Computed values

MgAu3 (space group #139) by r2SCAN+SOC -> N(E) within ~0.2 eV of EF 0.293 states/eV per atom, mean magnitude of the group velocity on the Fermi surface 11.30 10⁵ m/s
γ′-tetracobalt nitride, +3% biaxial strain in (111), no Poisson relaxation by r2SCAN+SOC -> N(E) within ~0.2 eV of EF 0.912 states/eV per atom, max. atomic spin moment ms 2.107 μB, maximum absolute local orbital moment 0.086 μB [measured: Co4N (Pm-3m): ordered moment 1.48 μB (film, for Co, 300 K, XMCD)]